Calculated properties

Hf$_{3}$GeN [Cmcm]
functional: r2SCAN, quasi-harmonic to first order, at constant pressure, with the electrons' part, if any
r2SCAN-calculated heat capacity Cp at room temperature: 114.0 J/(mol K)

zinc-blende AlN
functional: r2SCAN+rVV10, quasi-harmonic to first order, at constant pressure, with the electrons' part, if any
r2SCAN-calculated heat capacity Cp at room temperature: 30.0 J/(mol K)
measured: AlN (wurtzite, P63mc): heat capacity 30.6 J/(mol K) (300 K)

LiGaO$_{2}$ [I$\bar{4}$2d]
functional: r2SCAN, quasi-harmonic to first order, at constant pressure, with the electrons' part, if any
r2SCAN-calculated heat capacity Cp at room temperature: 72.8 J/(mol K)

ThCo$_{2}$Ni$_{3}$ [Cmmm]
functional: r2SCAN, quasi-harmonic to first order, at constant pressure, with the electrons' part, if any
r2SCAN-calculated heat capacity Cp at room temperature: 148.2 J/(mol K)

MgCu$_{6}$Zn$_{5}$ [P$\bar{3}$m1]
functional: r2SCAN, quasi-harmonic to first order, at constant pressure, with the electrons' part, if any
r2SCAN-calculated heat capacity Cp at room temperature: 298 J/(mol K)

TiNb$_{3}$O$_{6}$ [R$\bar{3}$]
functional: r2SCAN, quasi-harmonic to first order, at constant pressure, with the electrons' part, if any
r2SCAN-calculated heat capacity Cp at room temperature: 192 J/(mol K)

InAlN$_{2}$ [Pna2$_{1}$]
functional: r2SCAN+rVV10, quasi-harmonic to first order, at constant pressure, with the electrons' part, if any
r2SCAN-calculated heat capacity Cp at room temperature: 69.2 J/(mol K)

MgMoO$_{4}$ [P$\bar{1}$]
functional: r2SCAN, quasi-harmonic to first order, at constant pressure, with the electrons' part, if any
r2SCAN-calculated heat capacity Cp at room temperature: 109.8 J/(mol K)
measured: MgMoO4 (C2/m): heat capacity 111.17 J/(mol K) (298 K)

GaAlSb$_{2}$ [R3m]
functional: r2SCAN+rVV10, quasi-harmonic to first order, at constant pressure, with the electrons' part, if any
r2SCAN-calculated heat capacity Cp at room temperature: 93.2 J/(mol K)

M-GdNbO$_{4}$
functional: r2SCAN, quasi-harmonic to first order, at constant pressure, with the electrons' part, if any
r2SCAN-calculated heat capacity Cp at room temperature: 117.0 J/(mol K)

YNbN$_{2}$ [P6$_{3}$/mmc]
functional: r2SCAN, quasi-harmonic to first order, at constant pressure, with the electrons' part, if any
r2SCAN-calculated heat capacity Cp at room temperature: 76.0 J/(mol K)

Dy$_{5}$SnSe$_{4}$ [I4/m]
functional: r2SCAN+rVV10, quasi-harmonic to first order, at constant pressure, with the electrons' part, if any
r2SCAN-calculated heat capacity Cp at room temperature: 248 J/(mol K)

rock-salt MnS
functional: r2SCAN, quasi-harmonic to first order, at constant pressure, with the electrons' part, if any
r2SCAN-calculated heat capacity Cp at room temperature: 47.8 J/(mol K)
measured: heat capacity 50 J/(mol K) (298.15 K, evaluated table of thermochemical data)

CaNi2Al [Pmma]
functional: r2SCAN, quasi-harmonic to first order, at constant pressure, with the electrons' part, if any
r2SCAN-calculated heat capacity Cp at room temperature: 95.6 J/(mol K)

SrMg$_{2}$Bi$_{2}$ [P$\bar{3}$m1]
functional: r2SCAN+rVV10, quasi-harmonic to first order, at constant pressure, with the electrons' part, if any
r2SCAN-calculated heat capacity Cp at room temperature: 121.5 J/(mol K)

Sc3Al5O12 [Ia-3d]
functional: r2SCAN, quasi-harmonic to first order, at constant pressure, with the electrons' part, if any
r2SCAN-calculated heat capacity Cp at room temperature: 346 J/(mol K)

RaSr$_{2}$MgSi$_{2}$O$_{8}$ [P$\bar{3}$m1]
functional: r2SCAN, quasi-harmonic to first order, at constant pressure, with the electrons' part, if any
r2SCAN-calculated heat capacity Cp at room temperature: 263 J/(mol K)

La$_{2}$Ga$_{2}$Ge$_{3}$ [C2/m]
functional: r2SCAN, quasi-harmonic to first order, at constant pressure, with the electrons' part, if any
r2SCAN-calculated heat capacity Cp at room temperature: 173.6 J/(mol K)

Hg$_{3}$BeS$_{4}$ [I$\bar{4}$2m]
functional: r2SCAN, quasi-harmonic to first order, at constant pressure, with the electrons' part, if any
r2SCAN-calculated heat capacity Cp at room temperature: 180.0 J/(mol K)

Co$_{7}$Ni$_{2}$ [Cmcm]
functional: r2SCAN, quasi-harmonic to first order, at constant pressure, with the electrons' part, if any
r2SCAN-calculated heat capacity Cp at room temperature: 216.0 J/(mol K)

LuNbC$_{2}$ [R$\bar{3}$m]
functional: r2SCAN, quasi-harmonic to first order, at constant pressure, with the electrons' part, if any
r2SCAN-calculated heat capacity Cp at room temperature: 78.0 J/(mol K)

HfZrFe4 [F-43m]
functional: r2SCAN, quasi-harmonic to first order, at constant pressure, with the electrons' part, if any
r2SCAN-calculated heat capacity Cp at room temperature: 142.2 J/(mol K)

Sr$_{2}$MnAs$_{2}$ [Ibam]
functional: r2SCAN+rVV10, quasi-harmonic to first order, at constant pressure, with the electrons' part, if any
r2SCAN-calculated heat capacity Cp at room temperature: 122.0 J/(mol K)

SrRh5As2 [Immm]
functional: r2SCAN, quasi-harmonic to first order, at constant pressure, with the electrons' part, if any
r2SCAN-calculated heat capacity Cp at room temperature: 196.8 J/(mol K)